[HSE06] MnBr2Cl [Pnna]: computed smallest valence-to-conduction band separation at the same k-point = 0.33 eV
[HSE06] Ni4TiGeO8 [R3m]: computed smallest valence-to-conduction band separation at the same k-point = 2.98 eV, density = 5.56 g/cm3, decomposition energy (negative if stable) = 79 meV/atom
[HSE06] Na5LiCl6 [C2/m]: computed smallest valence-to-conduction band separation at the same k-point = 6.66 eV, computed band gap including spin-orbit coupling = 6.62 eV
[HSE06] AgCu4(AsO4)3 [C2/c]: computed smallest valence-to-conduction band separation at the same k-point = 3.35 eV
[HSE06] C10H20Cl2N4Pd [P21/c]: computed smallest valence-to-conduction band separation at the same k-point = 3.56 eV, computed band gap including spin-orbit coupling = 3.56 eV
[HSE06] Au2TlP [I-42d]: computed smallest valence-to-conduction band separation at the same k-point = 1.04 eV, computed band gap including spin-orbit coupling = 0.34 eV, computed lowest direct energy gap with spin–orbit effects = 0.75 eV
[HSE06] Eu2Zn2O2SeS [P3m1]: computed smallest valence-to-conduction band separation at the same k-point = 1.14 eV
[HSE06] K2HgGeO4 [I-4]: computed smallest valence-to-conduction band separation at the same k-point = 3.02 eV, computed band gap including spin-orbit coupling = 2.90 eV, computed lowest direct energy gap with spin–orbit effects = 2.99 eV
[HSE06] Mg2ZnSe2S [Cmc21]: computed smallest valence-to-conduction band separation at the same k-point = 3.54 eV
[HSE06] vuagnatite (CaAlSiO4(OH)): computed smallest valence-to-conduction band separation at the same k-point = 7.39 eV, computed band gap including spin-orbit coupling = 7.35 eV
[HSE06] rock-salt sodium bromide: computed smallest valence-to-conduction band separation at the same k-point = 5.34 eV; vs lab value: band gap 7.1 eV
[HSE06] BaLaBiNiO6 [P1]: computed smallest valence-to-conduction band separation at the same k-point = 1.91 eV, computed band gap including spin-orbit coupling = 1.93 eV
[HSE06] K6MgS4 [P63mc]: computed smallest valence-to-conduction band separation at the same k-point = 3.37 eV, computed band gap including spin-orbit coupling = 3.36 eV
[HSE06] Rb2WSCl5 [I4mm]: computed smallest valence-to-conduction band separation at the same k-point = 2.06 eV
[GW (G0W0 from r²SCAN)] Al2(CN2)3 [R-3c]: computed smallest valence-to-conduction band separation at the same k-point = 5.58 eV, Z factor at the valence band edge = 0.80, CBM quasiparticle weight Z = 0.83
[HSE06] Li3SmDy2Se6 [C2/m] (remark: 4f levels left out): computed smallest valence-to-conduction band separation at the same k-point = 2.88 eV
[HSE06] carborundum (SiC) [R-3m]: computed smallest valence-to-conduction band separation at the same k-point = 2.03 eV; vs lab value: SiC (3C, F-43m): smallest direct gap 6.0 eV (298 K)
[r2SCAN] Ac3AgSiS7 [P63]: computed smallest valence-to-conduction band separation at the same k-point = 2.68 eV, computed band gap including spin-orbit coupling = 2.55 eV
[HSE06] C13H12FNO4 [P-1]: computed smallest valence-to-conduction band separation at the same k-point = 3.61 eV, computed band gap including spin-orbit coupling = 3.59 eV
[HSE06] Ca3MoO6 [R-3]: computed smallest valence-to-conduction band separation at the same k-point = 4.02 eV, computed band gap including spin-orbit coupling = 4.01 eV
[r²SCAN+rVV10] C4H6ClCuN10 [P2/c]: computed smallest valence-to-conduction band separation at the same k-point = 0.45 eV
[HSE06] orthorhombic magnesium germanium nitride: computed smallest valence-to-conduction band separation at the same k-point = 4.14 eV, computed band gap including spin-orbit coupling = 4.14 eV; vs lab value: MgGeN2 (Pna21): band gap 4.28 eV (film, optical transmittance)
[QSGW with the vertex] beta-lithium metagallate, based on the r2SCAN crystal structure: computed smallest valence-to-conduction band separation at the same k-point = 7.34 eV; vs lab value: band gap 5.6 eV (powder, optical band gap)
[HSE06] C16H8Br2O4 [C2/c]: computed smallest valence-to-conduction band separation at the same k-point = 4.36 eV, computed band gap including spin-orbit coupling = 4.35 eV
[HSE06] nickel orthovanadate (Ni3V2O8) [Cmce]: computed smallest valence-to-conduction band separation at the same k-point = 4.15 eV, density = 4.85 g/cm3, decomposition energy (negative if stable) = -18 meV/atom; vs lab value: band gap 2.35 eV (Kagome staircase, commensurate antiferromagnetic state, single crystal, 1.6 K, optical absorption), density 4.86 g/cm³ (powder, X-ray density, X-ray and neutron diffraction)
[HSE06] dirubidium tungstate (Rb2WO4) [C2/m]: computed smallest valence-to-conduction band separation at the same k-point = 6.41 eV
[HSE06] alpha-PbO2-type calcium dichloride: computed smallest valence-to-conduction band separation at the same k-point = 7.11 eV; vs lab value: CaCl2 (Pnnm): band gap 10.5 eV (single crystal, XPS and quantum yield)
[HSE06] RbSrVS4 [P21/m]: computed smallest valence-to-conduction band separation at the same k-point = 2.46 eV, computed band gap including spin-orbit coupling = 2.42 eV
[r2SCAN] RbMgBO3 [P213]: computed smallest valence-to-conduction band separation at the same k-point = 5.27 eV
[HSE06] AgCdInSe3 [Cm]: computed smallest valence-to-conduction band separation at the same k-point = 0.74 eV
[r2SCAN] AsP3O9 [Cc]: computed smallest valence-to-conduction band separation at the same k-point = 5.30 eV
[HSE06] Rb3BaNi2F9 [P-3m1]: computed smallest valence-to-conduction band separation at the same k-point = 6.46 eV